r²SCAN run on BaSrAuGa in R3m, No. 160, lattice parameters set to BaSrIrGa values finished: calculated band gap = 0.00 eV
r2SCAN+SOC run on ReB2-type ruthenium diboride, +2% uniaxial strain parallel to [0001] finished: calculated band gap = 0.00 eV; vs experiment: unstrained RuB2 (orthorhombic layered, puckered boron honeycomb, Pmmn): band gap 0 eV (metallic, no gap)
HSEsol run on Sc3AlN4 in I4/mmm, No. 139, +0.5% (001) biaxial strain finished: calculated band gap = 1.31 eV
HSE run on Li3AgPu2Se6 in C2/m, No. 12 finished: calculated band gap = 0.78 eV
r²SCAN run on SrOs2F11 in I4/mcm, No. 140 finished: calculated band gap = 0.35 eV
r²SCAN run on elemental gallium-I, non-spin-polarized finished: calculated band gap = 0.00 eV; vs experiment: Ga (Cmce): band gap 0 eV (a metal, no gap)
r²SCAN run on PtAg2 in P-3m1, No. 164 finished: calculated band gap = 0.00 eV
HSE run on C20H14CuO10 in P-1 finished: calculated band gap = 3.38 eV
HSE run on KCoScBr6 in C2, No. 5 finished: calculated band gap = 3.90 eV
HSE run on La7AsBr12 in R-3 finished: calculated band gap = 0.00 eV
HSE run on Rb3K3MgCl8 in R-3m, No. 166 finished: calculated band gap = 6.09 eV
r²SCAN run on KLiBeS2 in I-4m2 finished: calculated band gap = 3.69 eV
HSE run on MgNiO2 in I4_1/amd, No. 141 (remark: not the ground state) finished: calculated band gap = 3.49 eV
r2SCAN+rVV10 run on Ba6GaI5 in C2/m, No. 12 finished: calculated band gap = 0.00 eV
LDA run on BaMg2LaCo in P4/mmm, No. 123 finished: calculated band gap = 0.00 eV
HSE run on YInSe2 in R-3m, No. 166 finished: calculated band gap = 1.25 eV